delta-UO3: theory against experiment

Volume: calculated: MACE-MPA-0 (machine-learned potential) 18.3 Å³/atom; GAM 17.99 Å³/atom; SevenNet-0 (machine-learned potential) 18.03 Å³/atom; PBEsol 17.59 Å³/atom; r2SCAN+D4 17.67 Å³/atom; LDA 17.28 Å³/atom; r2SCAN+rVV10 17.65 Å³/atom; the learned potential PET-OMATPES, at its own relaxed structure and not DFT's 17.69 Å³/atom; r2SCAN+U 17.76 Å³/atom; r2SCANh 17.51 Å³/atom; LDA+U 17.39 Å³/atom; HSE06 17.34 Å³/atom; r2SCAN 17.74 Å³/atom | experiment: 17.82 Å³/atom (diffraction); 18.06 Å³/atom (diffraction)
Density: calculated: HSE06 6.85 g/cm³; r2SCANh 6.78 g/cm³; LDA 6.87 g/cm³; r2SCAN+rVV10 6.73 g/cm³; r2SCAN 6.69 g/cm³; r2SCAN+D4 6.72 g/cm³; r2SCAN+U 6.68 g/cm³; PBEsol 6.752 g/cm³ | experiment: 6.7 g/cm³ (δ, cubic); 6.69 g/cm³ (δ, cubic); 6.67 g/cm³ (δ, X-ray)
Formation energy: calculated: r2SCAN+rVV10 -3.201 eV/atom; HSE06 -3.228 eV/atom; r2SCANh -3.278 eV/atom; r2SCAN+U -3.126 eV/atom; the learned potential PET-OMATPES, at its own relaxed structure and not DFT's -3.259 eV/atom; LDA -3.243 eV/atom; SevenNet-0 (machine-learned potential) -3.133 eV/atom; r2SCAN -3.221 eV/atom; r2SCAN+D4 -3.228 eV/atom; PBEsol -3.034 eV/atom | experiment: -1209 kJ/mol, or -3.133 eV/atom (formation enthalpy, δ, 298.15 K); -291.5 kcal/mol, or -3.16 eV/atom (formation enthalpy, δ, cubic, 298 K); -290 kcal/mol, or -3.14 eV/atom (formation enthalpy, δ, 298 K, solution calorimetry)
Band gap: calculated: MGGAC 1.68 eV; r2SCAN+rVV10 1.84 eV; LDA 1.64 eV; r2SCANh 2.83 eV; HSE06 3.24 eV; r2SCAN 1.84 eV; PBEsol 1.65 eV; HISS 4.01 eV; DD-r2SCANH 3.56 eV; LDA+U 2.21 eV; GAM 1.31 eV; r2SCAN+U 2.13 eV; LAK 1.90 eV; r2SCAN+D4 1.84 eV | experiment: 2.17 eV (experimental value quoted from Idriss)
Lattice constant a: calculated: HSE06 4.108 Å; PBEsol 4.128 Å | experiment: 4.156 Å (ReO3 type); 4.16 Å (δ, ReO3 type); 4.15 Å (δ, ReO3 type)